RbAuS2 (P4/mbm) by BEEF-vdW → shear modulus (VRH average) 11.59 GPa, polycrystalline Young's modulus (Hill) 29.74 GPa, C11 31.10 GPa, C12 12.76 GPa, C13 9.90 GPa
NaCl-type radium oxide by PBEsol → shear modulus (VRH average) 32.62 GPa, polycrystalline Young's modulus (Hill) 84.68 GPa, C11 121.2 GPa, C12 44.11 GPa, C44 29.19 GPa
ordered Hg0.2Zn0.8Se0.2Te0.8 (Cm, monoclinic) by MACE-MPA-0 (machine-learned potential) → shear modulus (VRH average) 19.36 GPa, polycrystalline Young's modulus (Hill) 50.61 GPa, Poisson's ratio (Voigt–Reuss–Hill average) 0.307, longitudinal sound velocity v_l (polycrystalline) 3.445 km/s, polycrystalline shear wave velocity 1.818 km/s, θ_D^el 195.2 K
Ir3PtCo2 (P3m1, trigonal) by PET-OMat-S (machine-learned potential) → shear modulus (VRH average) 107.7 GPa, polycrystalline Young's modulus (Hill) 284.0 GPa, C11 464.8 GPa, C12 180.2 GPa, C13 161.1 GPa, C33 422.2 GPa
Zr6C2O (P-31m, trigonal) by MACE-MPA-0 (machine-learned potential) → shear modulus (VRH average) 66.33 GPa, polycrystalline Young's modulus (Hill) 171.2 GPa, C11 260.3 GPa, C12 77.42 GPa, C13 81.05 GPa, C33 228.4 GPa
LiCd2GaSe4 (I-42m, tetragonal) by MACE-MPA-0 (machine-learned potential) → shear modulus (VRH average) 15.22 GPa, polycrystalline Young's modulus (Hill) 40.02 GPa, C11 47.79 GPa, C12 27.22 GPa, C13 31.19 GPa, C33 49.27 GPa
Nb2Tl (I4/mmm) by SevenNet-0 (machine-learned potential) → shear modulus (VRH average) 27.41 GPa, polycrystalline Young's modulus (Hill) 75.90 GPa, C11 134.5 GPa, C12 117.7 GPa, C13 98.13 GPa, C33 111.8 GPa
HfMnAu4 (P4/mmm, tetragonal) by SevenNet-0 (machine-learned potential) → shear modulus (VRH average) 22.93 GPa, polycrystalline Young's modulus (Hill) 65.44 GPa, C11 159.1 GPa, C12 131.2 GPa, C13 144.4 GPa, C33 223.5 GPa
Co4Mn3Fe (Im-3m, cubic) by MEAM (force field) → shear modulus (VRH average) 46.73 GPa, polycrystalline Young's modulus (Hill) 129.5 GPa, Poisson's ratio (Voigt–Reuss–Hill average) 0.385, longitudinal sound velocity v_l (polycrystalline) 5.498 km/s, polycrystalline shear wave velocity 2.377 km/s, θ_D^el 354.7 K
Cs3NbSe3Te (R3m, rhombohedral) by MACE-MPA-0 (machine-learned potential) → shear modulus (VRH average) 4.21 GPa, polycrystalline Young's modulus (Hill) 11.36 GPa, C11 14.09 GPa, C12 9.96 GPa, C13 11.78 GPa, C33 20.96 GPa
tetracobalt nitride (Co4N) (Pm-3m, cubic) by MACE-MPA-0 (machine-learned potential) → shear modulus (VRH average) 106.9 GPa, polycrystalline Young's modulus (Hill) 274.4 GPa, C11 376.4 GPa, C12 128.2 GPa, C44 96.80 GPa, Poisson's ratio (Voigt–Reuss–Hill average) 0.283
chalcopyrite AgTlSe2 by PBEsol → shear modulus (VRH average) 12.85 GPa, polycrystalline Young's modulus (Hill) 35.49 GPa, C11 58.58 GPa, C12 45.18 GPa, C13 44.99 GPa, C33 59.65 GPa
ZnSb2Te (R3m) by r2SCAN+D3(BJ) → shear modulus (VRH average) 19.78 GPa, polycrystalline Young's modulus (Hill) 50.01 GPa, C11 77.39 GPa, C12 30.19 GPa, C13 18.43 GPa, C33 45.02 GPa
SrCuSn2Ge (I4mm, tetragonal) by PET-OMat-S (machine-learned potential) → shear modulus (VRH average) 14.31 GPa, polycrystalline Young's modulus (Hill) 39.27 GPa, C11 62.82 GPa, C12 51.54 GPa, C13 38.17 GPa, C33 79.76 GPa
Zn2Ga2Sn2Sb5P (C2) by PET-OMat-S (machine-learned potential) → shear modulus (VRH average) 22.67 GPa, polycrystalline Young's modulus (Hill) 57.95 GPa, Poisson's ratio (Voigt–Reuss–Hill average) 0.278, longitudinal sound velocity v_l (polycrystalline) 3.750 km/s, polycrystalline shear wave velocity 2.079 km/s, θ_D^el 221.2 K
TiAgAl (P63/mmc, hexagonal) by PET-OMat-S (machine-learned potential) → shear modulus (VRH average) 54.33 GPa, polycrystalline Young's modulus (Hill) 139.3 GPa, C11 208.0 GPa, C12 77.46 GPa, C13 62.00 GPa, C33 153.7 GPa
HfVNi2Ge4 (P4mm, tetragonal) by PET-OMat-S (machine-learned potential) → shear modulus (VRH average) 67.23 GPa, polycrystalline Young's modulus (Hill) 173.6 GPa, C11 211.7 GPa, C12 108.5 GPa, C13 104.3 GPa, C33 189.4 GPa
ordered In0.25Ga0.75N (Cm, monoclinic) by r2SCAN → shear modulus (VRH average) 91.89 GPa, polycrystalline Young's modulus (Hill) 235.1 GPa, maximum phonon frequency at Γ (simulation cell) 680.6 cm-1, ΔH_mix relative to InN (P63mc) and GaN (P63mc) 54.82 meV/atom, Poisson's ratio (Voigt–Reuss–Hill average) 0.279, Vickers hardness predicted by an empirical model 13.88 GPa
Ru2Ag2Co (R3m, rhombohedral) by MACE-MPA-0 (machine-learned potential) → shear modulus (VRH average) 62.25 GPa, polycrystalline Young's modulus (Hill) 164.2 GPa, C11 319.1 GPa, C12 117.9 GPa, C13 78.62 GPa, C33 212.2 GPa
GaAl6BN8 (F-43m, cubic) by PBEsol → shear modulus (VRH average) 123.8 GPa, polycrystalline Young's modulus (Hill) 310.6 GPa, C11 308.4 GPa, C12 162.7 GPa, C44 176.5 GPa
YZrIn (P63/mmc, hexagonal) by PET-OMat-S (machine-learned potential) → shear modulus (VRH average) 29.43 GPa, polycrystalline Young's modulus (Hill) 77.05 GPa, C11 106.9 GPa, C12 62.98 GPa, C13 36.98 GPa, C33 117.8 GPa
BaSrPt (F-43m, cubic) by PBEsol → shear modulus (VRH average) 8.57 GPa, polycrystalline Young's modulus (Hill) 23.61 GPa, C11 71.71 GPa, C12 12.54 GPa, C44 2.43 GPa, Poisson's ratio (Voigt–Reuss–Hill average) 0.378
HgIn2Se2Te2 (C2, monoclinic) by PBEsol → shear modulus (VRH average) 14.33 GPa, polycrystalline Young's modulus (Hill) 36.73 GPa, Poisson's ratio (Voigt–Reuss–Hill average) 0.281, longitudinal sound velocity v_l (polycrystalline) 2.721 km/s, polycrystalline shear wave velocity 1.501 km/s
ordered HfTa0.5Nb0.5Si0.5Ge0.5 (C2/c, monoclinic) by PET-OMat-S (machine-learned potential) → shear modulus (VRH average) 72.17 GPa, polycrystalline Young's modulus (Hill) 187.7 GPa, maximum phonon frequency at Γ (simulation cell) 345.2 cm-1, ΔH_mix relative to Hf2TaNbGe2 (Immm) and Hf2TaNbSi2 (Immm) 2.098 meV/atom, Poisson's ratio (Voigt–Reuss–Hill average) 0.300, longitudinal sound velocity v_l (polycrystalline) 4.771 km/s
InGaBSb3 (Cm, monoclinic) by PET-MAD-S 1.6 (machine-learned potential) → shear modulus (VRH average) 34.39 GPa, polycrystalline Young's modulus (Hill) 86.00 GPa, Poisson's ratio (Voigt–Reuss–Hill average) 0.250, Vickers hardness predicted by an empirical model 5.193 GPa, longitudinal sound velocity v_l (polycrystalline) 4.195 km/s, polycrystalline shear wave velocity 2.421 km/s
Ti4MoCu3 (P4/mmm, tetragonal) by MACE-MPA-0 (machine-learned potential) → shear modulus (VRH average) 44.90 GPa, polycrystalline Young's modulus (Hill) 120.5 GPa, C11 181.4 GPa, C12 119.3 GPa, C13 103.0 GPa, C33 145.9 GPa
ordered Ga0.2Al0.8P0.2As0.8 (Cm, monoclinic) by PET-OMAD-S (machine-learned potential) → shear modulus (VRH average) 36.97 GPa, polycrystalline Young's modulus (Hill) 94.14 GPa, Poisson's ratio (Voigt–Reuss–Hill average) 0.273, Vickers hardness predicted by an empirical model 5.583 GPa, longitudinal sound velocity v_l (polycrystalline) 5.598 km/s, polycrystalline shear wave velocity 3.128 km/s
Ga2AlNAs2 (P3m1, trigonal) by SevenNet-0 (machine-learned potential) → shear modulus (VRH average) 18.95 GPa, polycrystalline Young's modulus (Hill) 51.98 GPa, C11 89.68 GPa, C12 69.71 GPa, C13 43.03 GPa, C33 115.1 GPa
lanthanum ferrite (LaFeO3) (Imma, orthorhombic) by r2SCAN → shear modulus (VRH average) 74.00 GPa, polycrystalline Young's modulus (Hill) 195.1 GPa, maximum spin magnetic moment on a single atom 3.912 μ_B, Poisson's ratio (Voigt–Reuss–Hill average) 0.318, longitudinal sound velocity v_l (polycrystalline) 6.452 km/s; vs observed: LaFeO3 (Pnma): Young's modulus = 213 GPa (ceramic), ordered moment = 4.65 μB (for Fe, 43 K, neutron powder diffraction)
V2Pd (P4/nmm, tetragonal) by PET-OMat-S (machine-learned potential) → shear modulus (VRH average) 44.54 GPa, polycrystalline Young's modulus (Hill) 123.1 GPa, C11 225.1 GPa, C12 151.7 GPa, C13 148.7 GPa, C33 211.9 GPa
Ta2Nb2VN5 (P-6m2) by PET-OMAD-S (machine-learned potential) → shear modulus (VRH average) 201.9 GPa, polycrystalline Young's modulus (Hill) 497.6 GPa, C11 556.8 GPa, C12 173.9 GPa, C13 154.8 GPa, C33 719.8 GPa
ordered Ba0.5Sr0.5Ga (P4/mmm, tetragonal) by PET-MAD-S 1.6 (machine-learned potential) → shear modulus (VRH average) 22.02 GPa, polycrystalline Young's modulus (Hill) 53.66 GPa, C11 51.02 GPa, C12 20.82 GPa, C13 20.60 GPa, C33 60.40 GPa